At the r2SCAN meta-GGA level, K2Ti4O9 (potassium tetratitanate) (C2/m) (-1.2% uniaxial deformation along [010]) (remark: doubtful: the k-points may have missed a band edge, or a crossing of bands) shows a mean electron effective mass of 2.42 electron masses.
At the r²SCAN+rVV10 level, Cs2Rb2ZnP2 (cesium rubidium zinc phosphide) (R-3m) shows a mean electron effective mass of 0.31 electron masses.
According to RPA@r²SCAN, Na2PtO2 (sodium platinum oxide) (P-3m1) (remark: doubtful: it includes the strain energy of another functional's geometry) has a formation energy of -0.6 eV per atom.
According to r2SCAN meta-GGA, Sc2ZrNiCu2In3 (Amm2) has an elastic constant (C44) of 57.4 GPa, an elastic constant (C55) of 85.3 GPa and an elastic constant (C66) of 86.2 GPa.
According to r²SCAN+rVV10, cubic CoSi2(111)/cubic Cu3NbSe4(110) (remark: this method failed a lab check: work of separation) has a work of separation of 0.97 J/m².
According to r2SCAN meta-GGA, CaAu2Ga2 (I4/mmm) has a colour CIELAB (L*) of 86, a colour CIELAB (a*) of 2, a colour CIELAB (b*) of 3 and a colour CIELAB (C*) of 3.
At the GGA-PBEsol level, LiC2O2 (C2/m) (-1% (010) biaxial strain) shows a lowest optical phonon at the zone centre (negative if imaginary) of 85.43 cm⁻¹.
According to PET-OMat-S+D3(BJ) (machine-learned potential), La3Au3As2PH3 (R3) has a formation energy of -0.8 eV per atom.
According to GGA-PBEsol, Rb4CdAs2 (R-3m) has a volume of 42 Å³ per atom.
According to G0W0 with spin-orbit coupling, BaZrN2 (barium zirconium nitride) (P4/nmm) has a theoretical band gap of 2.2 eV. Measurements on it find a band gap of 1.97 eV (polycrystal, optical absorption edge).
At the AM05 level, Cd2SiO4 (cadmium orthosilicate) (C2/m) shows a volume of 11 Å³ per atom.
At the r2SCAN meta-GGA level, intermetallic Hf2Fe3Ir (R-3m) shows a volume of 15 Å³ per atom.